DFT results

- tetragonal CaPdAgAu [I4̄m2]: r2SCAN field gradient Vzz (Ca) -1.57 ×10²¹ V/m², field gradient's asymmetry (Ca) 0.00, quadrupole coupling size (Ca) 1.55 MHz, highest NQR line (Ca) 0.331 MHz, field gradient Vzz (Pd) 7.05 ×10²¹ V/m², field gradient's asymmetry (Pd) 0.00
- Pnnm In4Se3(100) on I4/m Ga2Te5(101): r²SCAN+rVV10 with HSE06 band edges valence offset (film less substrate) 0.18 eV, conduction offset (film less substrate) -0.69 eV
- ferrosilite (ferrous metasilicate) [Pbca]: r²SCAN+U nearest neighbours (Si–O) 1.60 Å, nearest neighbours (Fe–O) 1.99 Å
- MnPt2Al4 [R-3m]: r2SCAN largest atomic moment 3.66 μB, magnetisation 0.00 T, size of the spin polarisation at Fermi level 0.00 %, lead of parallel spins over the best other order -21 meV per magnetic atom
- half-Heusler MnPtSn [F-43m]: rVV10 volume 20.5 Å³/atom; vs measured: volume = 20.47 Å³/atom (diffraction)
- orthorhombic perovskite SrTcO₃ [Pnma], u: 2.5, j: 0.58, double counting: following, bands: r2scan, kelvin: 600: r²SCAN+DMFT at 600 K with U = 2.5 eV and J = 0.58 eV magnetic ions' share of the states at the poorer edge of the gap by DMFT, taken as 0 if there is no gap or a wide band sets it 72 %
- MgFeO(PO4) [Cc]: r²SCAN+U elastic constant (C11) 168 GPa, elastic constant (C12) 78.2 GPa, elastic constant (C13) 64.7 GPa, elastic constant (C22) 264 GPa, elastic constant (C23) 105 GPa, elastic constant (C33) 199 GPa
- Cr₂AlC (101̄0) on top of rhombohedral BaTiO₃ (112̄0): r²SCAN+rVV10 (remark: this method failed a lab check: work of separation) work of separation 1.08 J/m²
- glassy Fe₇₃Co₁₆B₁₁: r2SCAN (remark: a learned potential made the glass) density 7.66 g/cm³
- tetragonal Sr₂Rh₄PtSn₃ [P4̄m2]: r2SCAN absorption of a small sphere in water (400 to 700 nm) 21 μm²/μm³, absorption of a small sphere in water (700 to 1350 nm) 5.8 μm²/μm³
- triclinic VO(HPO₄)·4H₂O [P1̄]: r²SCAN+U+rVV10 energy of formation -1.54 eV/atom
- orthorhombic Sn₃O₄ (tritin tetroxide) [Pbam], absolute temperature 300 K: r2SCAN frequency below which heat is carried (50%) 49 cm-1, frequency below which heat is carried (90%) 184 cm-1
- Li2BeSiS4 [I-4]: r2SCAN electrons per atom (filled shells, Si 3p) 2.2, electrons per atom (filled shells, S 3p) 4.8, band centre from the valence band top (filled shells, S 3p) -1.89 eV
- orthorhombic Gd₂HfS₅ [Pnma]: r2SCAN energy above hull 0.0 meV/atom, cohesive energy 5.81 eV/atom, density 6.59 g/cm³, formation energy with spin-orbit coupling -2.158 eV/atom
- orthorhombic Nb₃CSb [Cmcm]: r2SCAN bulk modulus 172 GPa
- YSb (100) on top of GeS (100): r²SCAN+rVV10 shortest distance across 2.81 Å, interface dipole -0.25 eV